Simulation summary

| formula | space group | case | method | calculated energy gap [eV] | lab value |
|---|---|---|---|---|---|
| In4GaAs5 | Imm2, no. 44 | - | AM05 | 0.00 | In0.8Ga0.2As (alloy, zinc blende, F-43m): band gap = 0.55 eV (film, 77 K, photoluminescence) |
| RbTaS3 | P2_1/m, no. 11 | - | r2SCAN+rVV10 | 0.99 | - |
| B-Ta2O5 | C2/c, no. 15 | (001)-plane biaxial strain: -1% | hybrid DFT (HSE06) | 4.79 | Ta2O5 (phase not stated): band gap = 4.0 eV (n-type) |
| CrPd2 | Fmmm, no. 69 | - | PBEsol+SOC | 0.00 | - |
| Pd2BiTe | P-6m2 | -2.4% uniaxial strain along [1-100] | HISS | 0.00 | - |
| CsNiUS3 | Cmcm, no. 63 | - | hybrid DFT (HSE06) | 1.70 | - |
| C8H7Cl4N2O2 | P2_1/m, no. 11 | - | SCAN+rVV10 | 0.00 | - |
| Sr20Au7ScO32 | I-42m | - | r2SCANh | 2.84 | - |
| SrMoF6 | C2/m, no. 12 | (100)-plane biaxial strain: -0.75% | DFT (PBEsol) | 0.00 | - |
| GdAg2Zn3 | P6/mmm, no. 191 | - | DFT (r2SCAN) | 0.00 | - |
| Ba4Te3S | Pm-3m, no. 221 | - | B1WC | 2.53 | - |
| NiGa(BO3)2 | P-1, no. 2 | - | hybrid DFT (HSE06) | 2.06 | - |